With r2SCAN meta-GGA, we obtain for MgZn2-type Cd2Yb an imaginary part of the dielectric constant due to interband transitions at 3 eV of 5.8 and an imaginary part of the dielectric constant due to interband transitions at 5 eV of 4.8.
With HISS+SOC, we obtain for ZrMo2AlN4 in P3m1 (on the lattice of WMo2AlN4) a calculated band-gap energy of 0.0 eV.
Calculations on monoclinic P2Te5 in C2/m with DFT-LDA yield a lowest Γ-point phonon frequency excluding acoustic modes (imaginary reported as negative) of 53.97 cm^-1.
With r²SCAN+rVV10, we obtain for melt-quenched amorphous Si70N19H11 (at.%, ρ = 2.304 g/cm³) (remark: a learned potential made the glass) a harmonic specific heat at 100 K of 0.269 kJ/(kg K), a harmonic specific heat at 150 K of 0.439 kJ/(kg K), a harmonic specific heat at 200 K of 0.575 kJ/(kg K), a harmonic specific heat at 250 K of 0.679 kJ/(kg K), a harmonic specific heat at 300 K of 0.757 kJ/(kg K) and a harmonic specific heat at 400 K of 0.862 kJ/(kg K).
Calculations on monoclinic Ba6Se5Te in C2/m with r²SCAN+rVV10 yield a square root of the per-axis mean-square displacement (MSD) of Ba at 0 K of 0.041 Å, a square root of the per-axis mean-square displacement (MSD) of Te at 0 K of 0.041 Å and a square root of the per-axis mean-square displacement (MSD) of Se at 0 K of 0.047 Å.
With r2SCAN meta-GGA, we obtain for Ag in Fm-3m a square root of the per-axis mean-square displacement (MSD) of Ag at 298 K of 0.100 Å.
With r²SCAN shifted to the HSE06 gap, we obtain for trigonal Cs3LaU2O9 (cesium lanthanum uranium oxide) in P-3m1 a direct-transition absorption onset at α = 1 × 10⁴ cm⁻¹ of 4.14 eV, a calculated excess of the optical onset over the energy gap of 0.52 eV, a direct-transition absorption onset at α = 10 × 10⁴ cm⁻¹ of 4.42 eV, an α_direct at λ = 589 nm of 0.00 per μm and a limiting efficiency of a 0.5-micrometre-thick solar cell based on the direct absorption spectrum of 0.1 %.
Calculations on tetragonal GeP4SiZn2 in I-4 with HSE06 + SOC yield a Seebeck coefficient along a at zero doping and T = 900 K of 246 μV K⁻¹.
Calculations on hexagonal intermetallic YCuIn in P-62m with r2SCAN meta-GGA yield a temperature coefficient of resistivity at 300 K of 0.35 % per K, an electrical resistivity at 77 K of 4.7 micro-ohm cm, a 8 nm wire resistivity at 300 K along the best of three axes of 16 micro-ohm cm, a current-weighted carrier mean free path ℓ (300 K) of 8.4 nm, a Drude momentum relaxation time at 300 K of 14 fs and an electronic part of the thermal conductivity at 300 K derived from the electrical resistivity via the W–F law of 30 W m⁻¹ K⁻¹.
Calculations on Al on Sn's site next to N on O's site in rutile SnO2 in P42/mnm with r2SCAN meta-GGA (remark: Al_Sn–N_O(+3) has rearranged away from the named sites; N_O(+4) may not be converged; the host may rearrange around N_O(+4)) yield a binding energy of the complex (positive = bound) for (Al_{Sn}–N_{O})^{+3} formed from Al_{Sn}^{-1} + N_{O}^{+4} of 3.89 eV.
With SevenNet-l3i5 (machine-learned potential), we obtain for orthorhombic Cu2HgSnTe4 (copper mercury tin telluride) in Ama2 a Voigt–Reuss–Hill shear modulus of 13.89 GPa, a Hill-averaged Young's modulus of 37.46 GPa, a Γ-point frequency of the computational cell's topmost phonon branch of 167.5 cm^-1, an energy relative to the I-42m ordering of 12.78 meV/atom, a polycrystalline Poisson's ratio ν (Hill average) of 0.349 and a longitudinal wave speed c_L in a polycrystal of 3.059 km/s.
With r2SCAN meta-GGA, we obtain for Sc11Pt4Al9 in Cmmm a scandium 3d occupation number per atom of 1.9, an E_F-referenced center of mass of the occupied Sc 3d partial DOS of -2.15 eV, a platinum 5d occupation number per atom of 8.9, an E_F-referenced center of mass of the occupied Pt 5d partial DOS of -4.13 eV, an aluminum 3p occupation number per atom of 2.5 and an E_F-referenced center of mass of the occupied Al 3p partial DOS of -2.59 eV.
With r2SCAN meta-GGA, we obtain for orthorhombic intermetallic Co6GaAl5 in Cmmm ((001) plane strained biaxially by -0.5%) a density of states within about 0.4 eV of the Fermi energy of 0.467 states/eV per atom, a strain energy of 0.667 meV/atom and a half-trace of the in-plane stress tensor (compression negative) of -1.807 GPa.
With r²SCAN+rVV10, we obtain for Na2LaInCl6 in R3 an E above hull of 74 meV/atom, an atomization energy per atom of 3.84 eV/atom and a calculated density of 2.99 g/cm3.
Calculations on cubic intermetallic CaMgAuZn in F-43m with r2SCAN meta-GGA yield a L* value of 94, an a* of -2, a b* of 9 and a CIELAB chroma C* of 10.
With r²SCAN+rVV10, we obtain for orthorhombic NbPdTe5 (niobium palladium telluride) in Pnma a palladium electric field gradient (V_zz) of -1.90 ×10²¹ V/m², a η_Q(Pd) of 0.38, an unsigned quadrupole coupling constant (QCC) of Pd of 30.3 MHz, a Pd NQR frequency ν_NQR (highest line) of 8.84 MHz, a niobium electric field gradient (V_zz) of -4.72 ×10²¹ V/m² and a η_Q(Nb) of 0.19.
Calculations on orthorhombic InPuO4 (indium plutonium oxide) in Cmmm with r2SCAN meta-GGA yield a magnitude of m_s(Pu) with SOC of 2.56 μ_B.
Calculations on a (11-20)-oriented surface of trigonal UV2O6 (uranium vanadium oxide) in P-31m (film 9.9 angstroms in thickness) with HSE06 hybrid DFT yield a maximum atom-resolved spin moment of 1.364 μ_B.
With r²SCAN+U, we obtain for Sr2TiVO6 in C2/m a density-of-states mass of conduction electrons of 1.4 mₑ, a N_C (300 K) of 4.1e+19 per cm³, a splitting between the lowest CB and the next like-spin CB of 0.00 eV, a hole effective mass of 3.8 mₑ, a m*_DOS,h of 4.5 mₑ and an effective density of states in the valence band at 300 K of 2.4e+20 per cm³.
With r2SCAN meta-GGA, we obtain for tetragonal intermetallic La2ScPt3Sn4 in P-4m2 an absorptive part ε_2 of the interband dielectric function averaged from 800 to 2500 nm of 24.
Calculations on the (210) surface of rock-salt CrN in Fm-3m (ending in CrN over CrN, from the bulk band edges) with r2SCAN meta-GGA yield a surface EA of 3.9 eV.
With r²SCAN+U, we obtain for rhombohedral GaTiV2O6 (gallium titanium vanadium oxide) in R3 a gallium 4s occupation number per atom of 0.5, an occupied Ga 4s band center relative to the valence band maximum of -8.40 eV, a gallium 4p occupation number per atom of 0.7, an occupied Ga 4p band center relative to the valence band maximum of -6.59 eV, a titanium 3d occupation number per atom of 2.0 and an occupied Ti 3d band center relative to the valence band maximum of -5.36 eV.
With r²SCAN+U, we obtain for paramontroseite vanadium dioxide (temperature: 300 K) a 50% thermal conductivity accumulation frequency of 82 cm^-1 and a 90% thermal conductivity accumulation frequency of 239 cm^-1.
With DFT-LDA, we obtain for cubic KTO in Pm-3m a calculated direct band gap of 2.678 eV. Experimentally, it has a smallest direct gap of 4.35 eV (single crystal, spectroscopic ellipsometry).